MgBe4O5 (space group I-4)
functional: r2SCAN meta-GGA
volume: 8 Å³/atom

zinc-blende AlAs (space group F-43m), +0.8% uniaxial strain along [001]
functional: PET-OMAD-S (machine-learned potential)
remark: without LO-TO splitting
top optical phonon: 350 cm-1
measured: unstrained AlAs (zinc blende, F-43m): highest zone-centre phonon = 363 cm⁻¹ (Raman)

BaAgAsSe6 (space group R3, rhombohedral)
functional: r2SCAN+rVV10
net moment: 0.0 μB/atom

α-Mg3Sb2, at a pressure of 3 GPa
functional: DFT (PBEsol)
lowest optical phonon at the zone centre (negative if imaginary): 81.84 cm⁻¹

Ca3NSb (space group Pm-3m, cubic), ε_[001] = +1.6%, uniaxial
functional: RPBE
volume: 24 Å³/atom
measured: unstrained Ca3NSb (Pm-3m): volume = 22.87 Å³/atom (diffraction)

LiMnP (lithium manganese phosphide) (space group Imma, orthorhombic)
functional: r2SCAN meta-GGA
volume: 16 Å³/atom

cubic CdTe, +0.5% (001) biaxial strain
functional: DFT-LDA
volume: 33 Å³/atom
measured: unstrained CdTe (F-43m): volume = 34.01 Å³/atom (diffraction)

Mn3CAs (space group I4/mcm)
functional: r2SCAN meta-GGA
largest atomic moment: 3.28 μB
magnetisation: 0.36 T
size of the spin polarisation at Fermi level: 14 %
lead of parallel spins over the best other order: -131.6 meV per magnetic atom

FeAl2S4 (iron aluminum sulfide) (space group P-3m1, trigonal)
functional: HSE06 hybrid DFT
computed least direct gap: 2.40 eV

K2PtP2 (potassium platinum phosphide) (space group Cmcm, orthorhombic)
functional: r2SCAN meta-GGA
shear modulus: 12 GPa
Young's modulus: 32 GPa

GeSiH6Br2 (space group Pmc2_1, orthorhombic)
functional: r2SCAN+D4
energy of formation: -0.2 eV/atom

β-MgH2 (space group Pa-3, cubic)
functional: DFT (PBEsol)
static permittivity: 32

CsLuS2 (cesium lutetium sulfide) (space group R-3m, rhombohedral)
functional: r2SCAN meta-GGA
volume: 28 Å³/atom

Li-Rh-Sn compound Li2RhSn (space group F-43m, cubic)
functional: DFT (PBEsol)
density: 6.55 g/cm³
states at Fermi level: 0.45 per eV per atom

Ba2Pd2Ge (barium palladium germanide) (space group Fdd2, orthorhombic)
functional: r2SCAN meta-GGA
width of the hyperbolic range of photon energy: 0.00 eV
chroma C*: 9
lightness L*: 75
redness a*: 5
yellowness b*: 8
share of sunlight that a flat surface absorbs: 48 %

α-Sn (space group Fd-3m), -1.5% biaxial strain in the (001) plane
functional: DFT (PBEsol)
lowest optical phonon at the zone centre (negative if imaginary): 185.5 cm⁻¹